[r²SCAN] FeIr₂ (space group Cm): ρλ product along the least favorable axis = 21.9 ×10⁻¹⁶ Ω m²
[r²SCAN] Sc3Ni2Cu3 (space group P-62m): C11 = 152 GPa, C12 = 84.7 GPa, C13 = 95.8 GPa, C33 = 119 GPa, C44 = 47.8 GPa
[r²SCAN] CoNiSnTi (space group F-43m): number of electrons in occupied 3d states per Ti atom = 3.0, occupied Ti 3d band centre relative to EF = -2.54 eV, number of electrons in occupied 3d states per Co atom = 7.9, occupied Co 3d band centre relative to EF = -2.69 eV, number of electrons in occupied 3d states per Ni atom = 8.9, occupied Ni 3d band centre relative to EF = -2.47 eV
[r²SCAN] ScZnZr₆ (space group Amm2): hyperbolic bandwidth = 0.00 eV, average interband ε₂ between 800 and 2500 nm = 55
[GGA-PBEsol] trilithium phosphate (Li₃PO₄) (space group I-42m): elastic stiffness coefficient c33 = 109.6 GPa, elastic stiffness coefficient c44 = 63.02 GPa, VRH Poisson's ratio = 0.261, polycrystalline longitudinal sound velocity = 7.399 km/s, vt (polycrystal) = 4.208 km/s, elastic-constant Debye temperature TD = 654.8 K
[RPBE] pyrite-type rhodium diselenide (space group Pa-3): atomic volume = 19.2 A^3/atom; vs experimental value: volume 17.84 Å³/atom (diffraction)
[r2SCAN+rVV10] P4/mmm TiAl(001) on I-4 InPS4(100) (remark: this method failed a lab check: work of separation): ideal work of separation = 3.48 J m-2
[r²SCAN] CaPd₂Sb₂ (space group P4/nmm): bulk modulus = 86 GPa
[r²SCAN] wadeite-type O₉Rb₂Si₃Sn, at a temperature of 600 K: cubic anharmonicity of the forces at classical thermal amplitudes as a percentage of the harmonic term = 20, 4ph percentage of the scattering rate of heat-carrying modes = 26, percentage contribution of tunneling to thermal conductivity = 43
[r2SCAN+rVV10] phosphorus (P) (space group P-3m1): electron effective mass in the ab plane = 0.22 m_0, me*[001] = 0.67 m_0; vs experimental value: P (black phosphorus, Cmce): electron mass 0.12 m_e (single crystal, cyclotron mass, field perpendicular to bc plane, 10.4 meV, cyclotron resonance); P (orthorhombic black phosphorus, Cmce): electron mass 0.047 m_e (single crystal, along c, time-resolved ARPES)
[r²SCAN] Ni5RhPt6 (space group Immm): Rh magnetic moment = 0.86 μ_B
[r2SCAN+U] Cr5O2(PO4)2 (space group P-1): shear modulus G = 39.0 GPa, Young's modulus of elasticity = 98.3 GPa, Poisson's ratio = 0.26, calculated density = 3.85 g/cm3, B = 42.7 GPa, Ranganathan–Ostoja-Starzewski anisotropy index = 4.7
[r2SCAN + SOC] AgF₆LiPd (space group P-31c): SOC-induced valence-band spin splitting = 0.00 meV, spin-splitting coefficient αVB = 0.00 eV Å, spin-orbit-induced spin splitting in the conduction band = 0.00 meV, conduction-band spin-splitting coefficient α = 0.00 eV Å
[r²SCAN] CLa₃O₂ (space group Fddd): mean net atomic charge of La from Bader analysis = 1.66 e, mean net atomic charge of C from Bader analysis = -2.05 e, mean net atomic charge of O from Bader analysis = -1.46 e
[r2SCAN, with independent particles] Co₂In₃Sc₃Zn (space group P-6): film extinction coefficient at 248 nm = 2.41, n (film, λ = 248 nm) = 1.87
[r²SCAN] InMg₂N₄Sb (space group Pmn2₁) (remark: signs depend on the cell's orientation): r33 (ionic) = -1.64 pm/V, r23 (ionic) = 1.11 pm/V, r13 (ionic) = 0.84 pm/V, r51 (ionic) = 0.52 pm/V, r42 (ionic) = 0.58 pm/V